Simulation summary

Sc3InN4 (space group I4/mmm) by PET-OMAD-S (machine-learned potential) → softest optical mode frequency at q = 0 (negative if unstable) 169.1 1/cm, average linear thermal expansion coefficient at room temperature 8.952 ppm/K, in-plane (⊥ c) coefficient of linear thermal expansion at room temperature 9.291 ppm/K, linear expansion coefficient α∥c at room temperature 8.273 ppm/K, mode-averaged Grüneisen parameter at room temperature 1.857, Cp (300 K) 158.96 J/(mol K)
MgCdS2 (space group P3m1) by PET-OMAD-S (machine-learned potential) → entropy at 298.15 K 126.88 J/(mol K)
SmTlPb2 (space group P4/mmm), element: Sm by a learned potential, harmonic, at constant volume, on a structure that the potential relaxed and DFT didn't → MLIP harmonic CV(298 K) 98.8 J/(mol K)
GeOsSe (space group P21/c), element: Ge by r2SCAN+rVV10, harmonic → band-edge frequency ratio f_upper/f_lower of the first phononic bandgap calculated with r2SCAN (1 if no gap exists) 1, zero-point vibrational energy (ZPVE) from the r2SCAN meta-GGA 35.3 meV per atom, lattice vibrational entropy (r2SCAN, T = 298 K) 89.1 J/(mol K), average vibrational frequency of Ge (r2SCAN) 205 1/cm, r²SCAN average force constant of germanium 198 N/m, RMS displacement of Ge along one axis at 0 K (r2SCAN) 0.0361 Å
NaCl-type cesium hydride (CsH) by DFT-LDA (remark: doubtful) → average linear thermal expansion coefficient at room temperature 23.98 ppm/K, mode-averaged Grüneisen parameter at room temperature 0.748, Cp (300 K) 39.34 J/(mol K), entropy at 298.15 K 70.66 J/(mol K) [lab value: heat capacity 40.6 J/(mol K) (298 K)]
B2CaCo2 (space group I4/mmm) by a learned potential, quasi-harmonic to first order, at constant pressure, on a structure that the potential relaxed and DFT didn't → Cp at room temperature (MLIP) 97.0 J/(mol K)
half-Heusler TiCoSb (space group F-43m) by GGA-PBEsol → softest optical mode frequency at q = 0 (negative if unstable) 238.3 1/cm, average linear thermal expansion coefficient at room temperature 7.689 ppm/K, mode-averaged Grüneisen parameter at room temperature 1.574, Cp (300 K) 68.97 J/(mol K), entropy at 298.15 K 81.84 J/(mol K)
LiHg2Zn (space group Cmcm) by PET-OMAD, quasi-harmonic to first order, at constant pressure (on a structure that the potential relaxed and DFT didn't) → Cp at room temperature (MLIP) 101.6 J/(mol K)
Nb2AlC MAX phase (space group P63/mmc), element: Nb by PBEsol, harmonic → ω_upper/ω_lower for the first phonon band gap (PBEsol, 1 if none) 1.13, phonon zero-point energy (ZPE) with the PBEsol functional 60.3 meV per atom, phonon entropy at 298 K calculated with the PBEsol functional 82.4 J/(mol K), constant-volume heat capacity at 298 K (PBEsol, harmonic approximation) 79.6 J/(mol K), mean vibration frequency ⟨ω⟩ of niobium atoms with the PBEsol functional 217 1/cm, Nb RMS thermal displacement per Cartesian direction at 298 K from PBEsol 0.052 Å [lab value: heat capacity 86 J/(mol K) (ceramic, 298 K)]
LuRbS2 (space group R-3m) by GGA-PBEsol → entropy at 298.15 K 143.20 J/(mol K)
scheelite-type barium tungstate (BaWO4) by PET-OMAD-S (machine-learned potential) → softest optical mode frequency at q = 0 (negative if unstable) 58.48 1/cm, average linear thermal expansion coefficient at room temperature 12.20 ppm/K, mode-averaged Grüneisen parameter at room temperature 1.111, Cp (300 K) 118.68 J/(mol K), entropy at 298.15 K 158.16 J/(mol K) [lab value: linear thermal expansion coefficient 23 10⁻⁶/K (single crystal, along c, 298.15 to 573.15 K), heat capacity 133.8 J/(mol K) (298 K), standard entropy 154.1 J/(mol K) (298 K)]
magnesium silver antimonide (MgAgSb) (space group I-4c2), temperature: 600 by PET-OMAD, anharmonic (SCPH), on a structure that the potential relaxed and DFT didn't → vibrational entropy at 600 K by SCPH in a learned potential 174.6 J/(mol K), dynamical stabilization temperature (SCPH, machine-learned potential) 0.0 K, σ^A (600 K, SCPH, MLIP, no zero-point motion) 0.45
Be3Te4Zn (space group P-43m) by PET-OMAD-S (machine-learned potential) → average linear thermal expansion coefficient at room temperature 7.162 ppm/K, mode-averaged Grüneisen parameter at room temperature 0.792, Cp (300 K) 173.20 J/(mol K), entropy at 298.15 K 237.84 J/(mol K)
magnesium antimonide (Mg3Sb2) (space group P-3m1) by GGA-PBEsol → softest optical mode frequency at q = 0 (negative if unstable) 75.11 1/cm, average linear thermal expansion coefficient at room temperature 17.29 ppm/K, in-plane (⊥ c) coefficient of linear thermal expansion at room temperature 16.32 ppm/K, linear expansion coefficient α∥c at room temperature 19.23 ppm/K, mode-averaged Grüneisen parameter at room temperature 1.543, Cp (300 K) 121.20 J/(mol K) [lab value: linear thermal expansion coefficient 22.3 10⁻⁶/K (polycrystal, 300 to 773 K, dilatometry), linear thermal expansion coefficient 18.8 10⁻⁶/K (trigonal, CaAl2Si2-type, in the basal plane, 299 to 770 K, multi-temperature synchrotron powder XRD), linear thermal expansion coefficient 24.2 10⁻⁶/K (trigonal, CaAl2Si2-type, along c, 299 to 770 K, multi-temperature synchrotron powder XRD), heat capacity 120 J/(mol K) (290 to 373 K)]
AlB2-type titanium diboride (TiB2) (space group P6/mmm) by PET-OMAD-S (machine-learned potential) → average linear thermal expansion coefficient at room temperature 5.514 ppm/K, mode-averaged Grüneisen parameter at room temperature 1.358, Cp (300 K) 44.43 J/(mol K), entropy at 298.15 K 28.041 J/(mol K) [lab value: linear thermal expansion coefficient 8.1 10⁻⁶/K (commercial ceramic), heat capacity 43.8 J/(mol K), standard entropy 6.808 cal/(mol K) (298 K)]
B2 cesium chloride (CsCl) by DFT-LDA → average linear thermal expansion coefficient at room temperature 36.34 ppm/K, mode-averaged Grüneisen parameter at room temperature 2.115, Cp (300 K) 52.36 J/(mol K), entropy at 298.15 K 95.90 J/(mol K) [lab value: linear thermal expansion coefficient 44.8 10⁻⁶/K (300 K), Grüneisen parameter 1.97 (at normal volume (V/V0 = 1)), heat capacity 52.6 J/(mol K) (298 K), standard entropy 101.17 J/(mol K) (298 K)]